DFT results

Within DFT (r2SCAN), trigonal Al₆Cu₂CoRu (space group P3m1, No. 156) is found to have a lattice parameter a of 4.097 angstrom, a unit cell dimension c of 9.978 angstrom, a density of 5.141 g/cc, a mean nearest-neighbour distance of 2.435 angstrom and a shortest nearest-neighbor distance of 2.407 angstrom.
Within HSE06+D3, monoclinic Mo₃S₄Se₂ (space group Cm, No. 8) (at 4 GPa) is found to have a lattice parameter a of 15.01 angstrom, a unit-cell parameter b of 3.149 angstrom, a unit cell dimension c of 6.982 angstrom, a density of 6.207 g/cc, a mean nearest-neighbour distance of 2.396 angstrom and a shortest center-to-vertex distance in the Se coordination polyhedron of 2.487 angstrom.
Cd2Sn3O8 (space group C2/m) (at 1.5 GPa) was studied in DFT (r2SCAN), where its lattice parameter a equals 10.88 angstrom, its unit-cell parameter b equals 6.295 angstrom, its unit cell dimension c equals 5.353 angstrom, its density equals 6.756 g/cc, its mean nearest-neighbour distance equals 2.078 angstrom and its shortest center-to-vertex distance in the Cd coordination polyhedron equals 2.196 angstrom.
Within DFT (r2SCAN), K-site Sr in trigonal potassium hexafluoroiridate(IV) (space group P3̄m1, No. 164) (1 in 6) is found to have a lattice parameter a of 5.760 angstrom, a unit cell dimension c of 4.453 angstrom, a mean dopant-site bond length (CN = 12) of 2.751 angstrom and a per-atom volume change ΔV/V0 of -3.106 %.
Within vdW-DF3-opt2, romarchite (tin(II) oxide) is found to have a lattice parameter a of 3.837 angstrom and a unit cell dimension c of 4.846 angstrom. Experiment gives SnO (P4/nmm) a = 3.796 Å (litharge type (B10)).
Within DFT (r2SCAN), orthorhombic Li₃Na₃TePo₂ (space group Imm2, No. 44) (+1.5% uniaxial strain along [001]) is found to have a lattice parameter a of 4.982 angstrom, a unit-cell parameter b of 14.93 angstrom, a unit cell dimension c of 7.177 angstrom, a density of 3.951 g/cc, a mean nearest-neighbour distance of 3.041 angstrom and a shortest center-to-vertex distance in the Na coordination polyhedron of 3.033 angstrom.
rhombohedral trinickel tellurate (space group R3, No. 146) was studied in DFT (PBEsol), where its lattice parameter a equals 5.069 angstrom and its unit cell dimension c equals 13.741 angstrom. In experiments on it, a = 5.11, c = 13.74 Å (trigonal (rhombohedral lattice), corundum-related, 300 K, hexagonal setting, X-ray diffraction).
Within DFT (r2SCAN), tetragonal Al₂Co₃W (space group P4/mmm, No. 123) (-1.5% biaxial strain in the (001) plane) is found to have a lattice parameter a of 2.699 angstrom, a unit cell dimension c of 9.495 angstrom, a density of 9.952 g/cc, a mean nearest-neighbour distance of 2.449 angstrom, a shortest center-to-vertex distance in the Co coordination polyhedron of 2.411 angstrom and a longest Co bond length in the first coordination shell of 2.969 angstrom.